Formula & Symmetry & System & Method & Remark & Result & expt. \\
\hline
FrSnAs & P63mc & (10-10) surface, 11.0 Å film & r²SCAN & - & surface energy σ 0.4 J/m^2 & - \\
tetragonal LaMnPN & P4/nmm, No. 129 & - & r²SCAN & - & magnetic moment per atom 0.5 μB/atom & - \\
TaCoAl & P-62m & - & r²SCAN & - & total spin mag. moment incl. SO coupling 0.99 μB per formula unit & - \\
Ga2SnO4 & Ama2 & - & r2SCAN shifted to the HSE06 gap & - & long-wavelength index of refraction 1.95; ion-clamped dielectric constant 3.79; optical constant n at 589 nm 2.01; double refraction at long wavelengths 0.072; Δn at 589 nm 0.084; Abbe number V$_{d}$ 20 & - \\
monoclinic FMoO₄Tb & No. 14 & - & HSE06 & 4f levels left out & calculated E$_{g}$ (direct) 5.40 eV & - \\
orthorhombic SrTiO$_{3}$ & Amm2, No. 38 & wavelength: 589 & HSE06 & - & HSE06 refractive index at 589 nm 2.22; optical birefringence at a wavelength of 589 nm based on the HSE06 electronic structure 0.016 & - \\
hexagonal RbPbIO$_{6}$ & P6$_{3}$22, No. 182 & - & r²SCAN & - & r2SCAN band gap before spin-orbit correction 2.05 eV & - \\
monoclinic In$_{2}$Se$_{3}$ & C2/m, No. 12 & no spin & r2SCAN+rVV10 & - & cell volume per atom 27 Å³/atom & In2Se3 (R-3m): volume 27.85 Å³/atom (diffraction) \\
Ta2C & Pnnm & - & r²SCAN & - & Ta 5d contribution to N(E$_{F}$) in states per eV per Ta atom 0.30; C 2p contribution to N(E$_{F}$) in states per eV per C atom 0.044 & - \\
Pb2Sc2O5 & P4/mmm & - & PBEsol & - & enthalpy of formation -2.3 eV atom⁻¹ & - \\
orthorhombic Ti$_{3}$Sn$_{7}$O$_{20}$ & Cmmm, No. 65 & at 300 K & r²SCAN & - & third-order anharmonic force in classically sampled thermal configurations as a percent of the harmonic force 14; percentage contribution of four-phonon processes to the scattering of heat-carrying phonons 4; percentage contribution of tunneling to thermal conductivity 5 & - \\
hexagonal TiMoN$_{2}$ & P6$_{3}$/mmc, No. 194 & - & a search for other structures (r2SCAN, from learned potentials' guesses) & - & energy of the lowest competing structure found in a search relative to this crystal -123 meV per atom & - \\
monoclinic VAu & P2$_{1}$/m, No. 11 & - & r²SCAN & - & a-axis lattice constant 2.751 Å; unit-cell parameter b 2.770 Å; lattice constant c 8.165 Å; density ρ 13.25 g/cm3; average nearest-neighbour interatomic distance 2.616 Å; β angle of the conventional unit cell 93.14 deg & - \\
trigonal Ba$_{2}$LaAs$_{2}$Cl & P$\bar{3}$m1, No. 164 & (0001) surface & r²SCAN & - & surface energy σ 0.4 J/m^2 & - \\
orthorhombic HoSeF & Pnma, No. 62 & - & r²SCAN & 4f levels left out & distance to the convex hull 20 meV per atom; density ρ 6.97 g/cm3 & - \\
tetragonal Mg$_{2}$MoRh$_{3}$ & P4/mmm, No. 123 & - & r²SCAN & - & calculated band gap E$_{g}$ 0.0 eV & - \\